We ran r2SCAN on ordered Ba0.5Sr0.5Pd [Amm2, orthorhombic] and found that its average volume per atom is 28.9 A^3/atom.

Experimentally, BaSi2O5 (Pnma) has a volume of 15.05 Å³/atom (diffraction). When BaSi2O5 [Pnma] is calculated with r2SCAN, the average volume per atom is 15.1 A^3/atom.

As measured, unstrained Fe3Ga (Pm-3m) has a volume of 12.67 Å³/atom (diffraction). We ran PBEsol on D019 Fe3Ga [P63/mmc] (+1% uniaxial strain along [0001]) and found that its average volume per atom is 11.6 A^3/atom.

When MnPS3 [C2/m, monoclinic] is calculated with rev-vdW-DF2, the average volume per atom is 19.9 A^3/atom.

We ran PBEsol on MnHg3Se4 [P-43m, cubic] (NSP calculation) and found that its average volume per atom is 27.0 A^3/atom.

When BeHg3S2Te2 [R3m] is calculated with MACE-MPA-0 (machine-learned potential), the average volume per atom is 28.2 A^3/atom.

When HfInBiSe [Cm, monoclinic] is calculated with r2SCAN+rVV10, the average volume per atom is 25.3 A^3/atom.

When V3Fe [Pm-3n, cubic] is calculated with HISS, the average volume per atom is 11.8 A^3/atom.

We ran r2SCAN on Lu2Rh3Al9 [Cmcm, orthorhombic] and found that its average volume per atom is 16.2 A^3/atom.

When HfZr2Au [P4/mmm, tetragonal] is calculated with HISS, the average volume per atom is 21.5 A^3/atom.

Experimentally, ThSiO4 (I41/amd) has a volume of 13.39 Å³/atom (diffraction). When ThSiO4 [I4_1/amd, tetragonal] is calculated with r2SCAN, the average volume per atom is 13.5 A^3/atom.

We ran r2SCAN+U+rVV10 on AuCrF7 [P1, triclinic] and found that its average volume per atom is 13.8 A^3/atom.

When NbB (Cmcm) is measured, the volume is 11.39 Å³/atom (diffraction). When CrB-type NbB [Cmcm] is calculated with r2SCAN, the average volume per atom is 11.4 A^3/atom.

We ran r2SCAN on BaBiSe2F [P4/nmm, tetragonal] (+0.5% axial strain in the [110] direction) and found that its average volume per atom is 27.3 A^3/atom.

When Sr4YIn5 [P4/mmm] is calculated with r2SCAN, the average volume per atom is 31.8 A^3/atom.

When CaAu2Zn2 [I4/mmm, tetragonal] is calculated with r2SCAN, the average volume per atom is 19.9 A^3/atom.

We ran rVV10 on HfTeHI [R3m, rhombohedral] and found that its average volume per atom is 23.3 A^3/atom.

When ordered AuGaS1.5Se0.5 [R3m, rhombohedral] is calculated with r2SCAN+D3(BJ), the average volume per atom is 23.7 A^3/atom.

We ran MACE-MPA-0 (machine-learned potential) on TaCo2Al3 [P4/mmm, tetragonal] and found that its average volume per atom is 13.2 A^3/atom.

We ran PBEsol on Pb2Be4O7 [P63mc] and found that its average volume per atom is 9.7 A^3/atom.

When TlGaSe2 (I4/mcm) is measured, the volume is 26.01 Å³/atom (diffraction). When TlGaSe2 [I4/mcm] is calculated with r2SCAN+rVV10, the average volume per atom is 25.8 A^3/atom.

When CrB-type YCo [Cmcm, orthorhombic] is calculated with r2SCAN, the average volume per atom is 20.9 A^3/atom.

When CsMgSbBr6 [P312] (at 3 GPa) is calculated with PET-OMat-S (machine-learned potential), the average volume per atom is 33.9 A^3/atom.

We ran PBEsol on ScNiAl2 [Cmcm, orthorhombic] (+1.2% axial strain in the [100] direction) and found that its average volume per atom is 15.6 A^3/atom.